Calculated properties

[r2SCAN] CTi2 in Pnma, #62: average volume per atom = 13.2 Å^3/atom
[PBEsol] SnGe2Si3N8 in Cc: average volume per atom = 12.1 Å^3/atom
[PET-OMat-S+D3(BJ) (machine-learned potential)] Mo3S2Se4 in Cm, #8: average volume per atom = 18.9 Å^3/atom
[r2SCAN] Mo6RbSe7 in R-3, #148: average volume per atom = 24.0 Å^3/atom [measured: volume = 23.13 Å³/atom (diffraction)]